Crystal & Symmetry & Case & Functional & Remark & Result \\
\hline
NbVPd2 & P4/mmm & - & DFT (r2SCAN) & - & stiffness matrix element C11 328 GPa; stiffness matrix element C12 47.1 GPa; stiffness matrix element C13 141 GPa; stiffness matrix element C33 298 GPa; stiffness matrix element C44 114 GPa; stiffness matrix element C66 29.9 GPa \\
Sr2ScF7 & P21/c & - & TASK & - & computed TASK lowest direct band gap minus fundamental band gap 0.02 eV \\
Ca2Si5N8 & Cc & - & PBEsol ΔSCF, scaled to measurement & - & position of the lowest-energy 4f-5d absorption band of trivalent cerium 3.11 eV; Ce³⁺ 5d–4f emission energy 2.78 eV \\
Ti4Ir3 & I4/mmm & - & DFT (r2SCAN) & - & mean atomic volume 15 Å³/atom \\
wurtzite GaN & P63mc & vacancy-mediated oxygen diffusion on the nitrogen sublattice, charge state +2 & DFT (r2SCAN) & The guest and the vacancy have formal charges of one sign, so they may repel, and be kept together only by the definition & migration energy for two-dimensional diffusion in the (0 0 1) plane 4.00 eV; maximum E_saddle among steps that move the dopant 3.78 eV; three-dimensional diffusion barrier (upper limit) 4.44 eV \\
MnV3(PO4)6 & P1 & - & r²SCAN+U & - & mean net atomic charge of Mn from Bader analysis 2.17 e; mean net atomic charge of V from Bader analysis 2.47 e; mean net atomic charge of P from Bader analysis 3.91 e; mean net atomic charge of O from Bader analysis -1.38 e \\
CeMnTeO6 & P-31c & - & r²SCAN+U & - & heat of formation -2.3 eV atom⁻¹ \\
CsRbTl2I4 & P2/m & indium at the thallium position (site 1 of 2), site fraction 1/8 & r²SCAN+rVV10 & - & energy of substitution 0.5 eV \\
K4Ce3PmS8 & R-3m & - & r²SCAN+rVV10 & - & energy above the convex hull 0.0 meV atom⁻¹; ρ 3.66 g cm⁻³; M_tot (excl. Pm 4f) 3 μB per formula unit \\
Ag2InGaO4 & P-3m1 & indium-on-gallium antisite, μi fixed by the host's decomposition phases & r²SCAN with HSE06 band edges & Its formation energy is below zero at every Fermi level, so either the crystal takes up this defect in bulk, or a competing phase that would limit it isn't listed & energy of formation for net charge 0 with the electron chemical potential at the VBM -0.35 eV \\
Ra2SrWO6 & C2/m & - & DFT-PBEsol & - & computed E_gap 2.9 eV \\
CuPtF6 & P-1 & - & DFT (r2SCAN) & - & mean force-constant self-term for Cu 205 N/m; mean force-constant self-term for Pt 802 N/m; mean force-constant self-term for F 158 N/m \\
Cu2Al2Te3S & C2 & aluminum-on-copper antisite & hybrid DFT (HSE06) & - & trap level Et − Ev (2+/0) 1.15 eV; trap depth Ec − Et (2+/0) 0.91 eV; trap level Et − Ev (0/2-) 1.88 eV; trap depth Ec − Et (0/2-) 0.18 eV \\
orthorhombic Sb2Se3 & - & hole transport & HSE06+SOC & - & maximum PF/τ at 300 K 11 ×10¹⁰ W/(m K² s); maximum PF/τ at 600 K 20 ×10¹⁰ W/(m K² s); maximum PF/τ at 900 K 31 ×10¹⁰ W/(m K² s) \\
BiZnO2F & P4mm & - & hybrid DFT (HSE06) & - & computed E_gap 2.6 eV \\
La3Ni7Si4 & C2/m & - & DFT (r2SCAN) & - & 5d-projected local density of states at the Fermi level per eV per lanthanum atom 0.79; 4f-projected local density of states at the Fermi level per eV per lanthanum atom 0.080; 3d-projected local density of states at the Fermi level per eV per nickel atom 0.67; 3p-projected local density of states at the Fermi level per eV per silicon atom 0.50 \\
rhombohedral LaAlO3 & R-3c & vacancy–hydrogen defect pair (V_Al–H_i) & hybrid DFT (HSE06) & the host may rearrange around v_Al–H_i(+2); the host may rearrange around v_Al(+1); a level of v_Al–H_i may be missing & complex binding energy (V_Al (q = +1) + H_i (q = +1) -> (V_Al–H_i) (q = +2), isolated defects minus complex) 1.79 eV \\
antiperovskite Yb3AlC & Pm-3m & - & SevenNet-0 (machine-learned potential) & - & longitudinal wave speed cL in a polycrystal 2.877 km/s; transverse wave speed cT in a polycrystalline solid 1.633 km/s; elastic-constant Debye temperature TD 183.6 K \\
Rh/AlGaAs2(001) & - & - & r²SCAN with HSE06 band edges & this method failed a lab check: a barrier's change between two contacts on one III–V crystal; this method failed a lab check: a barrier's change between two nitrides or other such compounds on Si or Ge & electron Schottky barrier 1.09 eV; hole Schottky barrier 0.65 eV \\
NbP2S8 & P-4n2 & - & DFT (r2SCAN) & - & root-mean-square displacement of Nb along one axis at 298 K 0.123 Å; root-mean-square displacement of P along one axis at 298 K 0.134 Å; root-mean-square displacement of S along one axis at 298 K 0.150 Å \\
VNi5Ga4 & P4/mmm & - & DFT (r2SCAN) & - & mean net atomic charge of V from Bader analysis 1.00 e; mean net atomic charge of Ni from Bader analysis -0.46 e; mean net atomic charge of Ga from Bader analysis 0.33 e \\
LiBeP & P4/nmm & electrons & HSE06+SOC & - & thermopower at 600 K for a doping level of 1e+18 cm⁻³ -473 uV/K; thermopower at 600 K for a doping level of 1e+19 cm⁻³ -279 uV/K; thermopower at 600 K for a doping level of 1e+20 cm⁻³ -116 uV/K; thermopower at 600 K for a doping level of 1e+21 cm⁻³ -103 uV/K \\
SrNiIrCu & R3m & - & DFT (r2SCAN) & - & unscreened plasma energy of the conduction electrons 3.15 eV; lowest bare plasma energy over all polarisations 1.75 eV; lowest plasmon excitation energy 7.19 eV; opaque-surface solar absorptance α_sol 49 %; daylight transmittance of a 10 nm film 24 %; energy width ΔE of the hyperbolic window 0.00 eV \\
W2MnPtNi2 & P4mm & (100) biaxial strain, ε = -1.6% & DFT-PBEsol & - & electronic DOS in a window of about ±0.4 eV centered on the Fermi energy 0.909 states/eV per atom; largest on-site spin moment 2.544 Bohr magnetons; elastic strain energy 10.33 meV atom⁻¹; mean biaxial stress (tension positive) -7.902 GPa \\
SrLaAsTe & R3m & for T = 300 K & r²SCAN+rVV10 & - & phonon thermal conductivity along the a axis 6.9 W/mK; b-direction phonon thermal conductivity kph 6.9 W/mK; lattice thermal conductivity κl in the c direction 6.2 W/mK \\
Ti5Ta5Si6 & Amm2 & - & DFT (r2SCAN) & - & mean Ti Bader volume 10.1 Å3; mean Ta Bader volume 16.7 Å3; mean Si Bader volume 18.6 Å3 \\
BiIrSe & P213 & S on Se's site, in the growth that favours it most & r²SCAN with HSE06 band edges & - & energy of formation for net charge 0 with the electron chemical potential at the VBM 0.09 eV \\
PtSn3O5 & P2/c & - & r²SCAN+rVV10 & - & ρ 8.93 g cm⁻³; ΔE vs. competing phases 64 meV atom⁻¹; cohesive energy (E_coh) 5.06 eV atom⁻¹; electronic density of states at the Fermi level N(EF) 0.07 per eV per atom \\
Mo3Mn3B8 & Pmm2 & - & DFT (r2SCAN) & - & TDDFT absorption depth at 30.4 nm 13.2 nm; TDDFT absorption depth at 58.4 nm 6.2 nm; 30.4 nm reflectivity calculated with time-dependent DFT 1.21 %; 58.4 nm reflectivity calculated with time-dependent DFT 37.2 % \\
Pd4Cu3Sn & P4/mmm & - & DFT (r2SCAN) & - & reflectivity (450 nm) 52 %; reflectivity (550 nm) 60 %; reflectivity (633 nm) 64 %; reflectivity (650 nm) 65 % \\
PdAgSn2 & P-3m1 & - & DFT (r2SCAN) & - & mean net atomic charge of Pd from Bader analysis -0.72 e; mean net atomic charge of Ag from Bader analysis -0.24 e; mean net atomic charge of Sn from Bader analysis 0.48 e \\
cubic RbF(100)/orthorhombic Ba2PdF6(100) junction & - & - & r²SCAN+rVV10 with HSE06 band edges & - & valence band offset (RbF relative to Ba2PdF6) -1.69 eV; conduction band offset (RbF relative to Ba2PdF6) 2.02 eV \\